La3Cu2Sn4 (C2/m) by DFT-r2SCAN -> bulk modulus B0 67 GPa
AgInSe2 (R-3m) by DFT-HSE06 -> elastic modulus C11 106.7 GPa, elastic modulus C12 45.99 GPa, elastic modulus C13 42.81 GPa, elastic modulus C33 86.45 GPa, elastic modulus C44 -38.23 GPa
SrAgAuGe (Amm2) by DFT-r2SCAN -> net magnetization 0.00 μB/atom
Cd2P3Cl (C2/c) by DFT-HSE06 -> calculated bandgap 1.91 eV; vs measured: band gap = 1.87 eV (powder)
TlAgTeO3 (Iba2) by r2SCAN+rVV10 -> average QTAIM charge of Tl 0.73 e, average QTAIM charge of Ag 0.64 e, average QTAIM charge of Te 2.24 e, average QTAIM charge of O -1.20 e
Y2Rh3Si (R-3m) by DFT-r2SCAN -> imaginary part of the interband dielectric function at 0.5 eV 41, imaginary part of the interband dielectric function at 0.75 eV 42, imaginary part of the interband dielectric function at 1 eV 30, imaginary part of the interband dielectric function at 1.25 eV 33, imaginary part of the interband dielectric function at 1.5 eV 31, imaginary part of the interband dielectric function at 2 eV 23
Ti2MnIr2AgAl2 (P-4m2) by DFT-r2SCAN -> net magnetization 0.00 μB/atom
indium sesquiselenide (Imm2), Zn substituting for In, at the chemical potential limit most favorable to the defect by r2SCAN+rVV10 with HSE06 band edges (remark: further charges may be stable) -> E_form at the VBM (q = 0) 0.64 eV, E_form at the VBM (q = -1) 1.15 eV